LAK predicts that Ag2CdSiS3Te (Cm, No. 8) has an energy of formation of -0.54 eV/atom.

r2SCAN+rVV10 gives C15H14N4O4 (P-1, No. 2) an electron density of states mass of 8.0 m_e, an effective density of conduction states at 300 K of 5.7e+20 per cm³, a distance to the next conduction band of 0.02 eV, a hole mass of 4.5 m_e, a hole density of states mass of 6.2 m_e and an effective density of valence states at 300 K of 3.9e+20 per cm³.

r²SCAN predicts that BaYCuS3 (P2_1/m, No. 11) has an electron density of states mass of 1.2 m_e, an effective density of conduction states at 300 K of 3.4e+19 per cm³, a distance to the next conduction band of 0.53 eV, a hole mass of 1.6 m_e, a hole density of states mass of 4.2 m_e and an effective density of valence states at 300 K of 2.2e+20 per cm³.

r2SCAN+U predicts that DyCrO3 (Pnma, No. 62) (remark: 4f levels left out) has a theoretical band gap of 2.99 eV. Experimentally, it has a band gap of 3.28 eV (powder, UV-Vis diffuse reflectance).